| Compound | Space group | System | Functional | Result | experiment |
|---|---|---|---|---|---|
| AlN (aluminium nitride) | P42/mnm, #136 | -3% uniaxial strain along [110] | PBEsol+D3(BJ) | theoretical direct band gap 3.993 eV | AlN (F-43m): smallest direct gap 5.93 eV (film, spectroscopic ellipsometry) |
| TlZnPO4 (thallium zinc phosphate) | P21, #4 | - | r2SCAN | volume per atom 15.0 A^3/atom | - |
| Li4HfTiO6 | C2, #5 | - | r2SCAN | nearest-neighbour Ti–O distance 1.94 Å; nearest-neighbour Li–O distance 2.05 Å; nearest-neighbour Hf–O distance 2.07 Å | - |
| Rb2NaBaF6 | Fm-3m | - | HSE06 | lowest ω_opt(Γ) (< 0 if imaginary) -240.8 cm-1 | - |
| Zr5TaSi4 | P4/m, #83 | - | r2SCAN | average Bader volume per Zr atom 15.6 Å³; average Bader volume per Ta atom 20.3 Å³; average Bader volume per Si atom 20.9 Å³ | - |
| CsRb3Tl2In2Te4 | Pm, #6 | - | HSE06 | lowest ω_opt(Γ) (< 0 if imaginary) 19.12 cm-1 | - |
| Ta5Mo4Ni | P4/mmm, #123 | (110) face, 4.5 Å film | EAM (force field) | surface energy γ 2.11 J/m2 | - |
| alpha-germanium(II) sulfide | - | - | rev-vdW-DF2 | net spin moment 0.00 μB/atom | - |